Simulation summary

## LaYCo (Immm), at 4 GPa
r2SCAN results
lowest optical-branch frequency at the BZ center (negative for an imaginary mode): 56.68 cm^-1

## Li6UO6 (R-3m)
r2SCAN results
cell volume per atom: 11.4 Å³ per atom
experimental value: volume 11.35 Å³/atom (diffraction)

## CaMgSn (P4/nmm)
r2SCAN results
Mg–Sn nearest-neighbor distance: 2.96 angstrom
Ca–Sn nearest-neighbor distance: 3.25 angstrom

## AgInTeS (Cc)
HSE06 + spin-orbit coupling results
S (undoped, highest-σ direction, 600 K): -532 μV/K
S (undoped, highest-σ direction, 900 K): -388 μV/K
600 K undoped thermopower along the axis of second-highest σ: -777 μV/K
900 K undoped thermopower along the axis of second-highest σ: -538 μV/K
intrinsic S at T = 600 K along the principal axis with the smallest σ: -720 μV/K
intrinsic S at T = 900 K along the principal axis with the smallest σ: -508 μV/K